When LaHgAsO in P4/nmm is calculated with PBE, the ΔH_f is -1.64 eV per atom.
When TiCd in P4/nmm is calculated with r2SCAN, the N(E) within ~0.2 eV of E_F is 0.553 states/eV per atom.
When Suzuki-type Li6CoCl8 is calculated with r²SCAN+U, the degree of spin polarisation of a current flowing in the best direction is 0.0 %, the largest altermagnetic band splitting is 0.00 eV and the avg. altermagnetic splitting ΔE_avg is 0.000 eV.
We ran r2SCAN on Hf2InB in P63/mmc and found that its smallest principal value of the phonon-limited resistivity tensor at 300 K is 20.28 μΩ·cm.
When a 2D form of As4P3I3 in Cm (4 layers) is calculated with PBE+D3(BJ), the cleaving energy is 0.39 J/m^2.
We ran r²SCAN+rVV10 on LaMgAsI2 in P3m1 and found that its net spin moment is 0.00 Bohr magnetons per atom.
We ran HSE06 multiphonon and radiative capture in SRH statistics on the Ba impurity in a 30 nm Al6Ga14In16N36 layer and found that its log10 of the Shockley–Read–Hall lifetime is -8.81 s.
When Mn2GeO6 in P21/c is calculated with r2SCAN, the crystallographic density D_x is 5.56 g/cm3 and the cohesive energy (E_coh) is 4.98 eV per atom.
We ran r²SCAN+rVV10 on BaCuP in P63/mmc and found that its crystallographic density D_x is 5.58 g/cm3, its energy relative to the most stable decomposition products is -56 meV per atom, its cohesive energy (E_coh) is 4.20 eV per atom and its density of states at the Fermi level is 0.11 per eV per atom.
We ran HSE06 on Cs2PtI6 (cesium platinum iodide) in I4mm and found that its theoretical band-gap energy is 0.82 eV. As measured, Cs2PtI6 (Fm-3m) has an optical gap of 1.3 eV (powder, UV-vis-NIR with integrating sphere).
When a neutral Te monovacancy (V_{Te}) (site 3 of 5) in Mo4S3Te5 in Cm (24-atom cell, from the pure elements) is calculated with r²SCAN+rVV10, the ΔE_f is 2.99 eV.
When KMnFeAs2 in I-4m2 is calculated with r2SCAN, the crystallographic density D_x is 4.37 g/cm3 and the cohesive energy (E_coh) is 3.41 eV per atom.
When L12 MnZn3 in Pm-3m is calculated with r2SCAN, the crystallographic density D_x is 7.54 g/cm3, the energy relative to the most stable decomposition products is -24 meV per atom, the cohesive energy (E_coh) is 2.01 eV per atom and the density of states at the Fermi level is 0.37 per eV per atom.
When a neutral P monovacancy (V_{P}) (next to 1 Al and 3 Ga) in GaAlP2 in Pmn21 (under +1.5% of biaxial strain in the (001) plane, 32-atom cell, from the pure elements) is calculated with PBEsol, the ΔE_f is 3.75 eV.
We ran HSE06@PBE on hexagonal cadmium telluride and found that its theoretical minimum direct band gap is 1.375 eV. Measurements on CdTe (P63mc) find a band gap of 1.47 eV (film, UV-Vis absorption).
We ran r2SCAN on 3C-gallium phosphide (1 1 0) and found that its E_vac − E_CBM with the slab's XC functional is 3.66 eV and its surface ionization potential (same functional as the slab calculation) is 5.51 eV. Measurements on the (110) surface of GaP (F-43m) find a surface electron affinity of 3.74 eV ((110) face, photoemission ionisation energy less the band gap) and a surface ionisation energy of 6.01 eV ((110) face).
When LiZn2BO4 in Pmn21 is calculated with r2SCAN, the mean longitudinal optical phonon energy ħω_LO is 82 meV.
We ran GFN1-xTB (tight binding) on fcc palladium and found that its volume per atom is 15.8 A^3/atom. As measured, it has a volume of 14.75 Å³/atom (diffraction).
When Rb2PdH6 in Fm-3m is calculated with r²SCAN+rVV10, the theoretical band-gap energy is 3.71 eV.
We ran r2SCAN on KNbO3 in R3 and found that its ΔH_f is -2.72 eV per atom. Measurements on KNbO3 (orthorhombic perovskite, Amm2) find a formation enthalpy of -1336 kJ/mol (powder, 298 K, oxide melt solution calorimetry with thermochemical cycle).
We ran HSE06 on LiMnS2 in Pnnm and found that its theoretical direct gap E_g^dir is 1.92 eV.
When ScGa2AlN4 in P-4m2 is calculated with HSE03, the theoretical band-gap energy is 3.30 eV.
We ran PBE on LiF in Fm-3m (at 10 GPa) (remark: without LO-TO splitting) and found that its top zone-centre optical mode is 369 cm^-1. In the lab, LiF (Fm-3m) at ambient pressure shows a highest zone-centre phonon of 305.2 cm⁻¹.
When Ni3BiSbS2 in R-3m is calculated with r2SCAN, the ΔH_f is -0.29 eV per atom.
When ThZrCu4Sn2 in P-6m2 is calculated with PBE, the net spin moment is 0.00 Bohr magnetons per atom.
We ran r²SCAN+D4 on (PHF2)(PF3) in P1 and found that its crystallographic density D_x is 2.14 g/cm3 and its energy relative to the most stable decomposition products is 125 meV per atom.
We ran r2SCAN on GdCu4Ag in F-43m (remark: the magnetic order is undecided) and found that its net spin moment is 0.00 Bohr magnetons per atom.
We ran r2SCAN on TaWRh2Si2 in P21/m and found that its ΔH_f is -0.66 eV per atom.
We ran r²SCAN+rVV10 on K2PdSb2 in Cmcm and found that its ΔH_f is -0.57 eV per atom.
We ran PBEsol on MgZn2SSe2 in I-4m2 and found that its m_e* is 0.15 m_0.
When Lu in P63/mmc (-1% uniaxial strain along [0001]) is calculated with PET-OMAD-S (machine-learned potential) (remark: without LO-TO splitting), the top zone-centre optical mode is 116 cm^-1.
We ran PBE on ErPtAs in P63mc and found that its crystallographic density D_x is 12.08 g/cm3, its energy relative to the most stable decomposition products is 15 meV per atom and its density of states at the Fermi level is 0.22 per eV per atom.